Calculated properties

When Cu10ScSr in Pmmm is calculated with r2SCAN, the imaginary dielectric function ε_2 (interband only) at 3 eV is 9.3 and the imaginary dielectric function ε_2 (interband only) at 5 eV is 5.6. When VO(AsO4) in P21/c is calculated with HSE06, the calculated minimum direct band gap is 4.08 eV and the calculated band gap with SOC is 4.05 eV. When Fr2S2 in Immm is calculated with r2SCAN+rVV10 shifted to the HSE06 gap, the n(0) is 1.85, the ε_∞ is 3.40, the 589 nm refractive index is 1.91, the optical birefringence (λ → ∞) is 0.172, the optical anisotropy Δn (589 nm) is 0.192 and the direct-transition absorption onset at α = 1 × 10⁴ cm⁻¹ is 2.89 eV. We ran r2SCAN on stillwellite-type BO5PPb and found that its calculated minimum direct band gap is 5.22 eV and its calculated band gap with SOC is 4.42 eV. We ran r2SCAN on amorphous Ge8Se65Te27 (remark: a learned potential made the glass) and found that its low-frequency dielectric constant is 15.381. Experiment gives BiNdO6Sr2 (P21/c) a volume of 15.40 Å³/atom (diffraction). When double perovskite BiNdO6Sr2 is calculated with r2SCAN, the atomic volume is 15.6 Å³/atom. When CaGePtSi2 in I4mm is calculated with r2SCAN, the average DOS within approximately ±0.2 eV of the Fermi level is 0.258 states/eV per atom. We ran r2SCAN on Au7Al3 in P63mc and found that its atomic volume is 17.7 Å³/atom. When AgBaMg11 in C2/m is calculated with r2SCAN, the mean Bader effective charge Q_B of Ba is 1.01 e and the mean Bader effective charge Q_B of Ag is -4.01 e. When Hf3Mg2Sc2 in Cmmm is calculated with r2SCAN, the volume-normalised absorption cross-section of a small spherical particle in water over 400–700 nm is 21 μm²/μm³ and the volume-normalised absorption cross-section of a small spherical particle in water over 700–1350 nm is 4.2 μm²/μm³. When a (100)-oriented tetragonal CaO3Ti perovskite surface (O termination above CaTiO, from the bulk band edges) is calculated with r2SCAN, the surface ionization potential (IP) is 6.59 eV. When a HfN (100)/hexagonal MoS2 (0001) junction, fit 2 is calculated with r2SCAN+rVV10, the shortest interfacial contact distance is 2.70 Å and the interface dipole potential is -2.62 eV. We ran r2SCAN+U on GeHfNi2O6 in R3 and found that its Ni c-axis RMS displacement at 298 K is 0.064 Å, its root mean square atomic displacement (Ni, ⊥ c, 298 K) is 0.061 Å, its Hf c-axis RMS displacement at 298 K is 0.055 Å, its root mean square atomic displacement (Hf, ⊥ c, 298 K) is 0.055 Å, its Ge c-axis RMS displacement at 298 K is 0.055 Å and its root mean square atomic displacement (Ge, ⊥ c, 298 K) is 0.053 Å. When the V_O defect in CaO4Zn3 in Cm (on the 2a site, fractional coordinates 0.31, 0, 0.29) is calculated with r2SCAN with HSE06 band edges (remark: further charges may be stable), the (2+/0) transition level above the valence band is 2.52 eV and the (2+/0) transition level below the conduction band is 0.50 eV. When BaHo2NiO5 in Immm is calculated with r2SCAN, the incompressibility is 152 GPa. We ran r2SCAN+U on Cr2KO8Th in C2 and found that its magnitude of the Cr spin magnetic moment with spin-orbit coupling is 0.42 μB and its net spin moment with SOC is 1.00 μB per formula unit.